First-principles data

Crystal  Symmetry  Case  Theory  Remark  Result  experiment
Ag2 Sr1 Te2  No. 164  hole carriers  r2SCAN + spin-orbit coupling  -  Seebeck coefficient at 900 K (doping 1e+18 per cm³) 608 μV/K; Seebeck coefficient at 900 K (doping 1e+19 per cm³) 413 μV/K; Seebeck coefficient at 900 K (doping 1e+20 per cm³) 230 μV/K; Seebeck coefficient at 900 K (doping 1e+21 per cm³) 88 μV/K  -
beryllium telluride (BeTe)  No. 216  -  r2SCAN+D3(BJ)-ATM  -  volume 22.3 Å³/atom  -
CaO(100) on a Ta2O5(100) substrate  -  -  r2SCAN+rVV10  -  work of separation 1.05 J/m²; shortest distance across 1.97 Å; interface dipole -2.63 eV  -
manganese gallium selenide (MnGa2Se4)  No. 82  -  HSE06  -  lattice constant a 5.747 Å; lattice constant c 10.85 Å; density 4.729 g/cm³; mean distance to the nearest neighbour 2.444 Å; shortest distance from Se to its first shell of neighbours 2.423 Å; longest distance from Se to its first shell of neighbours 2.571 Å  a = 5.677, c = 10.761 Å (defect chalcopyrite)
Ge(111)/CoGa interface  -  -  r2SCAN with HSE06 band edges  this method failed its lab check  electron barrier 0.55 eV; hole barrier 0.10 eV  -
Pt3 Sn1 Y4  No. 25  -  r2SCAN  -  states at Fermi level with spin-orbit coupling 0.68 per eV per atom  -
Ba2 La1 Sr3 Te6  No. 12  -  r2SCAN+rVV10  -  states at Fermi level with spin-orbit coupling 0.26 per eV per atom  -
Gd2CuO4  I4/mmm  -  r2SCAN  -  elastic constant (C11) 294 GPa; elastic constant (C12) 170 GPa; elastic constant (C13) 65.1 GPa; elastic constant (C33) 253 GPa; elastic constant (C44) 37.4 GPa; elastic constant (C66) 137 GPa  -